inverse Heusler CoFe$_{2}$Si by rev-vdW-DF2 → magnetic moment per atom 1.23 Bohr magnetons per atom [expt.: saturation moment per atom 1.248 μB (inverse Heusler Xa (Hg2CuTi type))]
NiCsF$_{3}$ (space group Pm$\bar{3}$m) by PBE0 → magnetic moment per atom 0.00 Bohr magnetons per atom [expt.: NiCsF3 (phase not stated): saturation moment per atom 0.12 μB (4.2 K, not the form ordering near 2.7 K)]
Al$_{4}$ThC$_{4}$ (space group P2/m) by DFT-r2SCAN → magnetic moment per atom 0.00 Bohr magnetons per atom
Tl$_{2}$AgLa (space group I4/mmm) by DFT-r2SCAN → magnetic moment per atom 0.00 Bohr magnetons per atom
V3O4F2 (space group Pc) by r2SCAN+U → magnetic moment per atom 0.56 Bohr magnetons per atom
MoVSr$_{2}$O$_{6}$ (space group Pmmm) by r2SCAN+U → magnetic moment per atom 0.00 Bohr magnetons per atom
Fe$_{4}$Ge (space group I4/m), parallel magnetic moments by DFT-r2SCAN → magnetic moment per atom 2.06 Bohr magnetons per atom
Ta$_{2}$CuO$_{6}$ (space group Cmmm) by WC → magnetic moment per atom 0.00 Bohr magnetons per atom